Simulation summary

1. GaAsO$_4$ in I4$_1$md: DFT (r2SCAN) isochoric heat capacity (50 K) 7.8 J/(mol K), isochoric heat capacity (100 K) 33.0 J/(mol K), isochoric heat capacity (200 K) 76.8 J/(mol K), isochoric heat capacity (298 K) 103.8 J/(mol K), isochoric heat capacity (600 K) 135.0 J/(mol K), isochoric heat capacity (1000 K) 144.0 J/(mol K) [measured: GaAsO4 (P3121): heat capacity 118.26 J/(mol K) (298 K)]
2. AuAsSe in Cm: r2SCAN+rVV10 isochoric heat capacity (50 K) 29.4 J/(mol K), isochoric heat capacity (100 K) 53.1 J/(mol K), isochoric heat capacity (200 K) 67.8 J/(mol K), isochoric heat capacity (298 K) 71.4 J/(mol K), isochoric heat capacity (600 K) 74.1 J/(mol K), isochoric heat capacity (1000 K) 74.4 J/(mol K)
3. K$_2$LiInAs$_2$ in Cmce: r2SCAN+rVV10 isochoric heat capacity (50 K) 54.0 J/(mol K), isochoric heat capacity (100 K) 103.2 J/(mol K), isochoric heat capacity (200 K) 133.8 J/(mol K), isochoric heat capacity (298 K) 142.2 J/(mol K), isochoric heat capacity (600 K) 147.6 J/(mol K), isochoric heat capacity (1000 K) 148.8 J/(mol K)
4. CsNi(CN)$_2$Cl in I4/mmm: DFT (r2SCAN) isochoric heat capacity (50 K) 46.9 J/(mol K), isochoric heat capacity (100 K) 80.5 J/(mol K), isochoric heat capacity (200 K) 119.0 J/(mol K), isochoric heat capacity (298 K) 136.5 J/(mol K), isochoric heat capacity (600 K) 154.0 J/(mol K), isochoric heat capacity (1000 K) 163.1 J/(mol K)
5. CoSO4 in Cmcm: r2SCAN+U isochoric heat capacity (50 K) 13.8 J/(mol K), isochoric heat capacity (100 K) 41.4 J/(mol K), isochoric heat capacity (200 K) 76.2 J/(mol K), isochoric heat capacity (298 K) 97.2 J/(mol K), isochoric heat capacity (600 K) 128.4 J/(mol K), isochoric heat capacity (1000 K) 141.0 J/(mol K) [measured: heat capacity 103 J/(mol K) (298.15 K, low-temperature calorimetry by Weller)]
6. Mn$_3$C in Pnma: DFT (r2SCAN) isochoric heat capacity (50 K) 11.6 J/(mol K), isochoric heat capacity (100 K) 40.8 J/(mol K), isochoric heat capacity (200 K) 72.8 J/(mol K), isochoric heat capacity (298 K) 85.2 J/(mol K), isochoric heat capacity (600 K) 95.6 J/(mol K), isochoric heat capacity (1000 K) 98.4 J/(mol K) [measured: heat capacity 93.43 J/(mol K) (298.15 K)]
7. monoclinic Gd$_2$O$_3$: DFT (r2SCAN) isochoric heat capacity (50 K) 22.5 J/(mol K), isochoric heat capacity (100 K) 51.0 J/(mol K), isochoric heat capacity (200 K) 87.5 J/(mol K), isochoric heat capacity (298 K) 104.0 J/(mol K), isochoric heat capacity (600 K) 119.0 J/(mol K), isochoric heat capacity (1000 K) 122.5 J/(mol K) [measured: heat capacity 106.7 J/(mol K) (monoclinic, 298 K)]
8. BaSi2O5 in C2/c: DFT (r2SCAN) isochoric heat capacity (50 K) 29.6 J/(mol K), isochoric heat capacity (100 K) 61.6 J/(mol K), isochoric heat capacity (200 K) 104.8 J/(mol K), isochoric heat capacity (298 K) 132.0 J/(mol K), isochoric heat capacity (600 K) 172.8 J/(mol K), isochoric heat capacity (1000 K) 188.8 J/(mol K) [measured: BaSi2O5 (Pnma): heat capacity 32.05 cal/(mol K) (298 K)]
9. HoAuSn in F-43m: DFT (r2SCAN) isochoric heat capacity (50 K) 35.7 J/(mol K), isochoric heat capacity (100 K) 60.3 J/(mol K), isochoric heat capacity (200 K) 70.8 J/(mol K), isochoric heat capacity (298 K) 72.9 J/(mol K), isochoric heat capacity (600 K) 74.4 J/(mol K), isochoric heat capacity (1000 K) 74.7 J/(mol K)
10. KBa$_4$Bi$_3$O in I4/mcm: r2SCAN+rVV10 isochoric heat capacity (50 K) 134.1 J/(mol K), isochoric heat capacity (100 K) 185.4 J/(mol K), isochoric heat capacity (200 K) 211.5 J/(mol K), isochoric heat capacity (298 K) 218.7 J/(mol K), isochoric heat capacity (600 K) 223.2 J/(mol K), isochoric heat capacity (1000 K) 224.1 J/(mol K)
11. Ba$_2$SrTe$_3$ in P-3m1: r2SCAN+rVV10 isochoric heat capacity (50 K) 91.2 J/(mol K), isochoric heat capacity (100 K) 130.2 J/(mol K), isochoric heat capacity (200 K) 144.6 J/(mol K), isochoric heat capacity (298 K) 147.0 J/(mol K), isochoric heat capacity (600 K) 148.8 J/(mol K), isochoric heat capacity (1000 K) 149.4 J/(mol K)
12. Sr$_2$Cu$_2$O$_5$ in Pbam: DFT (r2SCAN) isochoric heat capacity (50 K) 31.5 J/(mol K), isochoric heat capacity (100 K) 90.9 J/(mol K), isochoric heat capacity (200 K) 160.2 J/(mol K), isochoric heat capacity (298 K) 189.0 J/(mol K), isochoric heat capacity (600 K) 214.2 J/(mol K), isochoric heat capacity (1000 K) 220.5 J/(mol K)
13. BiInO$_3$ in R-3: DFT (r2SCAN) isochoric heat capacity (50 K) 24.5 J/(mol K), isochoric heat capacity (100 K) 53.5 J/(mol K), isochoric heat capacity (200 K) 90.0 J/(mol K), isochoric heat capacity (298 K) 105.5 J/(mol K), isochoric heat capacity (600 K) 119.0 J/(mol K), isochoric heat capacity (1000 K) 122.5 J/(mol K)
14. triclinic WO3 in P-1: DFT (r2SCAN) isochoric heat capacity (50 K) 11.2 J/(mol K), isochoric heat capacity (100 K) 30.4 J/(mol K), isochoric heat capacity (200 K) 58.0 J/(mol K), isochoric heat capacity (298 K) 72.4 J/(mol K), isochoric heat capacity (600 K) 90.0 J/(mol K), isochoric heat capacity (1000 K) 96.0 J/(mol K) [measured: WO3 (P21/c): heat capacity 73.8 J/(mol K) (298.15 K, evaluated compilation)]
15. Sr$_2$CuTe$_2$F$_2$ in P-4m2: DFT (r2SCAN) isochoric heat capacity (50 K) 63.0 J/(mol K), isochoric heat capacity (100 K) 118.3 J/(mol K), isochoric heat capacity (200 K) 155.4 J/(mol K), isochoric heat capacity (298 K) 165.2 J/(mol K), isochoric heat capacity (600 K) 172.2 J/(mol K), isochoric heat capacity (1000 K) 173.6 J/(mol K)
16. Ca$_3$Rh(CN)$_3$ in P6$_3$/m: DFT (r2SCAN) isochoric heat capacity (50 K) 40 J/(mol K), isochoric heat capacity (100 K) 95 J/(mol K), isochoric heat capacity (200 K) 157 J/(mol K), isochoric heat capacity (298 K) 186 J/(mol K), isochoric heat capacity (600 K) 220 J/(mol K), isochoric heat capacity (1000 K) 235 J/(mol K)
17. perovskite YGaO3 in Pnma: DFT (r2SCAN) isochoric heat capacity (50 K) 11.0 J/(mol K), isochoric heat capacity (100 K) 36.5 J/(mol K), isochoric heat capacity (200 K) 77.0 J/(mol K), isochoric heat capacity (298 K) 97.5 J/(mol K), isochoric heat capacity (600 K) 116.5 J/(mol K), isochoric heat capacity (1000 K) 121.5 J/(mol K)
18. Na$_4$SnSe$_4$ in P-42$_1$c: r2SCAN+rVV10 isochoric heat capacity (50 K) 86.4 J/(mol K), isochoric heat capacity (100 K) 161.1 J/(mol K), isochoric heat capacity (200 K) 205.2 J/(mol K), isochoric heat capacity (298 K) 215.1 J/(mol K), isochoric heat capacity (600 K) 222.3 J/(mol K), isochoric heat capacity (1000 K) 223.2 J/(mol K)
19. CH$_3$CsN$_2$O in P2$_1$2$_1$2$_1$: r2SCAN+rVV10 isochoric heat capacity (50 K) 35.2 J/(mol K), isochoric heat capacity (100 K) 57.6 J/(mol K), isochoric heat capacity (200 K) 77.6 J/(mol K), isochoric heat capacity (298 K) 96.0 J/(mol K), isochoric heat capacity (600 K) 136.0 J/(mol K), isochoric heat capacity (1000 K) 161.6 J/(mol K)
20. double perovskite Sr$_2$CeIrO$_6$: DFT (r2SCAN) isochoric heat capacity (50 K) 44 J/(mol K), isochoric heat capacity (100 K) 105 J/(mol K), isochoric heat capacity (200 K) 176 J/(mol K), isochoric heat capacity (298 K) 208 J/(mol K), isochoric heat capacity (600 K) 237 J/(mol K), isochoric heat capacity (1000 K) 245 J/(mol K)
21. Zr$_2$FePtSb$_2$ in I-42d: DFT (r2SCAN) isochoric heat capacity (50 K) 38.4 J/(mol K), isochoric heat capacity (100 K) 93.6 J/(mol K), isochoric heat capacity (200 K) 131.4 J/(mol K), isochoric heat capacity (298 K) 141.0 J/(mol K), isochoric heat capacity (600 K) 147.6 J/(mol K), isochoric heat capacity (1000 K) 148.8 J/(mol K)
22. double perovskite Sr$_2$CaTeO$_6$: DFT (r2SCAN) isochoric heat capacity (50 K) 37 J/(mol K), isochoric heat capacity (100 K) 92 J/(mol K), isochoric heat capacity (200 K) 162 J/(mol K), isochoric heat capacity (298 K) 197 J/(mol K), isochoric heat capacity (600 K) 233 J/(mol K), isochoric heat capacity (1000 K) 243 J/(mol K)
23. Ba2V3O9 in P21: r2SCAN+U isochoric heat capacity (50 K) 62 J/(mol K), isochoric heat capacity (100 K) 132 J/(mol K), isochoric heat capacity (200 K) 217 J/(mol K), isochoric heat capacity (298 K) 263 J/(mol K), isochoric heat capacity (600 K) 319 J/(mol K), isochoric heat capacity (1000 K) 337 J/(mol K)
24. CoNi2 in Immm: DFT (r2SCAN) isochoric heat capacity (50 K) 9.6 J/(mol K), isochoric heat capacity (100 K) 37.2 J/(mol K), isochoric heat capacity (200 K) 61.5 J/(mol K), isochoric heat capacity (298 K) 68.4 J/(mol K), isochoric heat capacity (600 K) 73.2 J/(mol K), isochoric heat capacity (1000 K) 74.1 J/(mol K)
25. In$_2$AlMoO$_6$ in R3: r2SCAN+U isochoric heat capacity (50 K) 22 J/(mol K), isochoric heat capacity (100 K) 67 J/(mol K), isochoric heat capacity (200 K) 145 J/(mol K), isochoric heat capacity (298 K) 188 J/(mol K), isochoric heat capacity (600 K) 231 J/(mol K), isochoric heat capacity (1000 K) 242 J/(mol K)
26. Ga$_2$Al$_3$O$_8$ in C2/m: DFT (r2SCAN) isochoric heat capacity (50 K) 16 J/(mol K), isochoric heat capacity (100 K) 65 J/(mol K), isochoric heat capacity (200 K) 162 J/(mol K), isochoric heat capacity (298 K) 225 J/(mol K), isochoric heat capacity (600 K) 292 J/(mol K), isochoric heat capacity (1000 K) 312 J/(mol K)
27. V$_6$Ni$_{16}$Si$_7$ G-phase: DFT (r2SCAN) isochoric heat capacity (50 K) 93 J/(mol K), isochoric heat capacity (100 K) 328 J/(mol K), isochoric heat capacity (200 K) 560 J/(mol K), isochoric heat capacity (298 K) 638 J/(mol K), isochoric heat capacity (600 K) 699 J/(mol K), isochoric heat capacity (1000 K) 713 J/(mol K)
28. B6MnO18Sr6Y in P-1: r2SCAN+U isochoric heat capacity (50 K) 96 J/(mol K), isochoric heat capacity (100 K) 259 J/(mol K), isochoric heat capacity (200 K) 442 J/(mol K), isochoric heat capacity (298 K) 544 J/(mol K), isochoric heat capacity (600 K) 691 J/(mol K), isochoric heat capacity (1000 K) 752 J/(mol K)
29. SrSi$_2$O$_5$ in Cmce: DFT (r2SCAN) isochoric heat capacity (50 K) 12.8 J/(mol K), isochoric heat capacity (100 K) 40.0 J/(mol K), isochoric heat capacity (200 K) 92.8 J/(mol K), isochoric heat capacity (298 K) 128.8 J/(mol K), isochoric heat capacity (600 K) 174.4 J/(mol K), isochoric heat capacity (1000 K) 189.6 J/(mol K)
30. NdAlGe$_2$O$_7$ in P2$_1$/c: DFT (r2SCAN) isochoric heat capacity (50 K) 26 J/(mol K), isochoric heat capacity (100 K) 77 J/(mol K), isochoric heat capacity (200 K) 152 J/(mol K), isochoric heat capacity (298 K) 195 J/(mol K), isochoric heat capacity (600 K) 248 J/(mol K), isochoric heat capacity (1000 K) 264 J/(mol K)
31. SnO$_2$Se$_2$Cl$_8$ in C2/c: r2SCAN+rVV10 isochoric heat capacity (50 K) 113 J/(mol K), isochoric heat capacity (100 K) 190 J/(mol K), isochoric heat capacity (200 K) 260 J/(mol K), isochoric heat capacity (298 K) 287 J/(mol K), isochoric heat capacity (600 K) 313 J/(mol K), isochoric heat capacity (1000 K) 320 J/(mol K)
32. BaSrGaGeN in P2$_1$/m: r2SCAN+rVV10 isochoric heat capacity (50 K) 44.5 J/(mol K), isochoric heat capacity (100 K) 81.5 J/(mol K), isochoric heat capacity (200 K) 107.0 J/(mol K), isochoric heat capacity (298 K) 115.0 J/(mol K), isochoric heat capacity (600 K) 122.0 J/(mol K), isochoric heat capacity (1000 K) 123.5 J/(mol K)